Researchers measured BaCu2GeSe4 (P3121, powder) and found that its band gap is 1.9 eV.